Computed values

We ran r2SCAN meta-GGA on Zn₅Ag₄Nb (No. 123) and found that its cell volume per atom is 15.6 Å^3/atom.
We ran DFT (PBEsol) on Ba2Al3Ge (P-6m2) and found that its cell volume per atom is 29.0 Å^3/atom.
We ran r2SCAN+rVV10 on AlAgCa₂Te₄ (No. 121) and found that its cell volume per atom is 36.8 Å^3/atom.
When Zn11Ir2 (I-43m) is measured, the volume is 14.53 Å³/atom (diffraction). When γ-brass Zn₁₁Ir₂ is calculated with r2SCAN meta-GGA, the cell volume per atom is 14.1 Å^3/atom.
When MgNi2Ga2 (P4/mbm) is calculated with r2SCAN meta-GGA, the cell volume per atom is 13.5 Å^3/atom.
When Zn₂BeTe₃ (No. 9) is calculated with DFT (PBEsol), the cell volume per atom is 25.8 Å^3/atom.
When PtMn₂Ge (No. 123) is calculated with r2SCAN meta-GGA, the cell volume per atom is 14.9 Å^3/atom.
When Ta₂Zn₄O₉ (No. 165) is calculated with r2SCAN meta-GGA, the cell volume per atom is 10.9 Å^3/atom.
We ran r2SCAN meta-GGA on ZnBeSi₂As₄ (No. 82) and found that its cell volume per atom is 20.2 Å^3/atom.
When InAu (No. 194) is calculated with r2SCAN meta-GGA, the cell volume per atom is 22.3 Å^3/atom.
We ran r2SCAN meta-GGA on ZnSrAsF (No. 129) and found that its cell volume per atom is 19.2 Å^3/atom.
When Sn₅AuSe₄ (No. 139) is calculated with r2SCAN+rVV10, the cell volume per atom is 25.6 Å^3/atom.
When CaBi2NbO6 (R3) is calculated with r2SCAN meta-GGA, the cell volume per atom is 14.4 Å^3/atom.
We ran r2SCAN0 on Zn₃Cd₃SeTe₅ (No. 156) and found that its cell volume per atom is 30.6 Å^3/atom.
When Sc2RhGa (P4/mmm) is calculated with r2SCAN meta-GGA, the cell volume per atom is 17.7 Å^3/atom.
We ran DFT (PBEsol) on InPt₄La₂Si₃ (No. 115) ((001) plane strained biaxially by +1%) and found that its cell volume per atom is 19.1 Å^3/atom.